Simulation summary

With r²SCAN+D3(BJ), we obtain for rhombohedral aluminum carbide a volume of 11 Å³/atom. When Al4C3 (R-3m) is measured, the volume is 11.42 Å³/atom (diffraction).

With r²SCAN+U, we obtain for Be2FeF7 (space group Cmmm) a volume of 17 Å³/atom.

Calculations on ZrBeSi2 (space group P4/nmm) with PBE yield a volume of 15 Å³/atom.

With PBE, we obtain for HfSiO4 (space group I41/amd) (at 12 GPa) a volume of 11 Å³/atom. In experiments on HfSiO4 (I41/amd) at ambient pressure, the volume is 10.73 Å³/atom (diffraction).

Calculations on tetragonal RbMnSb (rubidium manganese antimonide) (space group P4/nmm) with r2SCAN yield a volume of 32 Å³/atom. In experiments on it, the volume is 31.60 Å³/atom (diffraction).

Calculations on Y8Ge3I8 (space group P2/m) with r²SCAN+rVV10 yield a volume of 33 Å³/atom.

With r2SCAN, we obtain for tetragonal Zr2RuSi2 (zirconium ruthenium silicide) (space group P4/mbm) a volume of 17 Å³/atom.

With PBEsol, we obtain for hexagonal LaAuGe (lanthanum gold germanide) (space group P6_3mc) (at a pressure of 1.5 GPa) a volume of 23 Å³/atom. Experimentally, LaAuGe (P63mc) at ambient pressure has a volume of 23.45 Å³/atom (diffraction).

Calculations on trigonal Sr2NiMnO6 (strontium nickel manganese oxide) (space group P-3m1) with r2SCAN yield a volume of 12 Å³/atom.

With HSE06, we obtain for orthorhombic MgPt3O6 (magnesium platinum oxide) (space group Cmmm) a volume of 11 Å³/atom.

With r2SCAN, we obtain for rhombohedral KAgAc2Se4 (potassium silver actinium selenide) (space group R-3m) a volume of 32 Å³/atom.

With r2SCAN, we obtain for tetragonal Zr2AlSi2 (zirconium aluminum silicide) (space group P4/mbm) a volume of 17 Å³/atom.

Calculations on orthorhombic BaYCuSe3 (barium yttrium copper selenide) (space group Cmcm) with HSE06 yield a volume of 26 Å³/atom.

With SCAN, we obtain for MnNi (space group P-6m2) (remark: not the ground state; doubtful) a volume of 10 Å³/atom. As measured, MnNi (P4/mmm) has a volume of 11.89 Å³/atom (diffraction).

Calculations on YP (space group Fm-3m) with SCAN yield a volume of 23 Å³/atom. When it is measured, the volume is 22.69 Å³/atom (diffraction).

With vdW-DF-cx, we obtain for TlGeCl7 (space group P-3) a volume of 32 Å³/atom.